DFT results

With r²SCAN, we obtain for InPd2Dy2 (space group P4/mbm, No. 127) a plasma energy ħω_p along a of 3.4 eV and a plasma frequency ωp along c of 4.4 eV. Calculations on In3Rh (space group P4_2/mnm, No. 136) with r²SCAN yield a plasma energy ħω_p along a of 2.4 eV and a plasma frequency ωp along c of 2.9 eV. Calculations on Zr3ScO (space group Pm-3m, No. 221) with r²SCAN yield an unscreened plasma frequency of 4.2 eV, a root mean square electron velocity on the Fermi surface of 0.35 ×10⁶ m/s, a total DOS at the Fermi level (both spins) of 1.04 per eV per atom, an electron-phonon coupling strength of 0.80, a λtr of 0.82 and a phonon energy ħω where cumulative λtr(ω) reaches λtr/2 of 17 meV. Calculations on NiLaSi (space group I4_1md, No. 109) with r²SCAN yield an unscreened plasma frequency of 2.7 eV, a root mean square electron velocity on the Fermi surface of 0.26 ×10⁶ m/s, a logarithmic average phonon frequency ω_log of 15 meV, a coupling-weighted RMS phonon energy of 19 meV, an EPC constant λ × second moment of the phonon energy ⟨ω²⟩ of 290 meV² and a λ-weighted median phonon energy of 15 meV. With r²SCAN, we obtain for Ni4TmP2 (space group P4_2/mnm, No. 136) an unscreened plasma frequency of 2.7 eV, a root mean square electron velocity on the Fermi surface of 0.23 ×10⁶ m/s, a total DOS at the Fermi level (both spins) of 0.66 per eV per atom, an electron-phonon coupling strength of 0.31, a λtr of 0.33 and a phonon energy ħω where cumulative λtr(ω) reaches λtr/2 of 21 meV. Calculations on Hg7Rb2 (space group P-3m1, No. 164) with PBEsol + spin-orbit coupling yield a plasma energy ħω_p along a of 4.2 eV and a plasma frequency ωp along c of 3.7 eV. With r²SCAN, we obtain for cubic Laves phase Ir2Ho an unscreened plasma frequency of 2.5 eV, a root mean square electron velocity on the Fermi surface of 0.29 ×10⁶ m/s, a logarithmic average phonon frequency ω_log of 11 meV, a coupling-weighted RMS phonon energy of 12 meV, an EPC constant λ × second moment of the phonon energy ⟨ω²⟩ of 54 meV² and a λ-weighted median phonon energy of 10 meV. Calculations on Tc2Th (space group P6_3/mmc, No. 194) with r²SCAN yield a plasma energy ħω_p along a of 4.2 eV and a plasma frequency ωp along c of 2.5 eV. When LaAgSb2 (P4/nmm) is measured, the plasma energy is 5.01 eV (single crystal, in the basal plane, 295 K, reflectivity). With r²SCAN, we obtain for LaAgSb2 (space group P4/nmm) an unscreened plasma frequency of 4.5 eV, a root mean square electron velocity on the Fermi surface of 1.04 ×10⁶ m/s, a logarithmic average phonon frequency ω_log of 8.2 meV, a coupling-weighted RMS phonon energy of 10 meV, an EPC constant λ × second moment of the phonon energy ⟨ω²⟩ of 40 meV² and a λ-weighted median phonon energy of 9.0 meV. Calculations on ZnZr5Sb3 (space group P6_3/mcm, No. 193) with PBEsol + spin-orbit coupling yield an unscreened plasma frequency of 2.5 eV, a root mean square electron velocity on the Fermi surface of 0.31 ×10⁶ m/s, a logarithmic average phonon frequency ω_log of 17 meV, a coupling-weighted RMS phonon energy of 19 meV, an EPC constant λ × second moment of the phonon energy ⟨ω²⟩ of 96 meV² and a λ-weighted median phonon energy of 18 meV. Calculations on GaMg (space group I4_1/a, No. 88) with r²SCAN yield an unscreened plasma frequency of 5.0 eV, a root mean square electron velocity on the Fermi surface of 0.79 ×10⁶ m/s, a total DOS at the Fermi level (both spins) of 0.29 per eV per atom, an electron-phonon coupling strength of 0.51, a λtr of 0.51 and a phonon energy ħω where cumulative λtr(ω) reaches λtr/2 of 12 meV. With r²SCAN, we obtain for Au3Sc (space group Pmmn, No. 59) a plasma energy ħω_p along a of 5.2 eV, a Drude plasma frequency along b of 5.2 eV and a plasma frequency ωp along c of 3.9 eV.